Calculated properties

- KLiTe [P4/nmm], +2% uniaxial strain along [001]: DFT-PBEsol (remark: without LO-TO splitting) top optical phonon 337 cm⁻¹
- CaSn(BO3)2 [R-3]: r2SCAN+rVV10 (remark: without LO-TO splitting) top optical phonon 1244 cm⁻¹
- NiAs-type ScTe, +2.4% uniaxial strain along [0001], other dimensions held: DFT-PBEsol (remark: without LO-TO splitting) top optical phonon 218 cm⁻¹
- Ag2S [Pn-3m]: DFT-PBEsol (remark: without LO-TO splitting) top optical phonon 380 cm⁻¹
- anatase (TiO2), +4.5% shear strain between [100] and [001]: PET-OMat-S (machine-learned potential) (remark: without LO-TO splitting) top optical phonon 611 cm⁻¹ [measured: unstrained TiO2 (anatase, I41/amd): highest zone-centre phonon 639 cm⁻¹ (powder, Raman)]
- TlScO2 [R-3m]: DFT-r2SCAN (remark: without LO-TO splitting) top optical phonon 514 cm⁻¹
- C15 KBi2: DFT-PBEsol (remark: without LO-TO splitting) top optical phonon 103 cm⁻¹
- TlAsSe2 [R-3m]: r2SCAN+rVV10 (remark: without LO-TO splitting) top optical phonon 193 cm⁻¹
- cubic Na3SbSe4, +1% biaxial strain in the (001) plane: DFT-PBEsol (remark: without LO-TO splitting) top optical phonon 247 cm⁻¹
- YSeCl [P2_1/m]: r2SCAN+D4 (remark: without LO-TO splitting) top optical phonon 243 cm⁻¹
- HgCdS2 [P3m1]: DFT-PBEsol (remark: without LO-TO splitting) top optical phonon 290 cm⁻¹
- LaPd [Cmcm]: PET-OMAD-S (machine-learned potential) (remark: doubtful: it relaxed to a cell whose proportions differ from the given one's by over 8%; without LO-TO splitting) top optical phonon 121 cm⁻¹
- pyrite-type RhSe2 [Pa-3]: DFT-PBEsol (remark: without LO-TO splitting) top optical phonon 235 cm⁻¹
- LiRuAl2 [Fm-3m]: PET-OMAD-S (machine-learned potential) (remark: without LO-TO splitting) top optical phonon 448 cm⁻¹
- KZnAs [P6_3/mmc], +1.5% uniaxial strain along [0001]: DFT-PBEsol (remark: without LO-TO splitting) top optical phonon 243 cm⁻¹
- CsMoReO7 [R3]: DFT-r2SCAN (remark: without LO-TO splitting) top optical phonon 1034 cm⁻¹
- ScAlN2 [P-4m2], on the lattice of GaAlN2: DFT-PBEsol (remark: without LO-TO splitting) top optical phonon 738 cm⁻¹
- NaSbF6 [Fm-3m], at 2.5 GPa: DFT-PBEsol (remark: without LO-TO splitting) top optical phonon 679 cm⁻¹
- Ta2RhCu [I4/mmm]: DFT-PBEsol (remark: without LO-TO splitting) top optical phonon 208 cm⁻¹
- Nb3ZrN4 [P-6m2]: DFT-r2SCAN (remark: without LO-TO splitting) top optical phonon 649 cm⁻¹
- CdCuGa4O8 [F-43m]: MACE-MPA-0 (machine-learned potential) (remark: without LO-TO splitting) top optical phonon 688 cm⁻¹
- KCd6(P3O10)(P2O7)2 [P2_1/m]: DFT-r2SCAN (remark: without LO-TO splitting) top optical phonon 1213 cm⁻¹
- CsNaO2 [P6_3/mmc]: DFT-r2SCAN (remark: without LO-TO splitting) top optical phonon 817 cm⁻¹
- 8H-SiC, started as P63mc (form 2): DFT-PBEsol (remark: without LO-TO splitting) top optical phonon 941 cm⁻¹ [measured: SiC (3C (zinc blende), F-43m): highest zone-centre phonon 797.5 cm⁻¹ (292 K, FTIR reflectance)]
- zinc-blende AlAs, +4.5% uniaxial strain along [001]: DFT (LDA) (remark: without LO-TO splitting) top optical phonon 357 cm⁻¹ [measured: unstrained AlAs (zinc blende, F-43m): highest zone-centre phonon 363 cm⁻¹ (Raman)]
- NbMo [Cmme]: vdW-DF (remark: without LO-TO splitting) top optical phonon 230 cm⁻¹
- half-Heusler ScAuSn [F-43m]: DFT-PBEsol (remark: without LO-TO splitting) top optical phonon 208 cm⁻¹
- Sc2Si [P6_3/mmc], on the lattice of Sc2Al: DFT-r2SCAN (remark: without LO-TO splitting) top optical phonon 270 cm⁻¹
- WAsBr, two-dimensional structure, +0.5% biaxial strain in its plane: DFT-PBEsol (remark: without LO-TO splitting) top optical phonon 278 cm⁻¹
- rock-salt MgS, at 5 GPa: DFT-PBEsol (remark: without LO-TO splitting) top optical phonon 283 cm⁻¹ [measured: MgS (Fm-3m) at ambient pressure: highest zone-centre phonon 240 cm⁻¹ (infrared spectroscopy)]
- NiAs-type PtSb: DFT (LDA) (remark: without LO-TO splitting) top optical phonon 187 cm⁻¹
- L12 TaAl3: DFT-PBE (remark: without LO-TO splitting) top optical phonon 327 cm⁻¹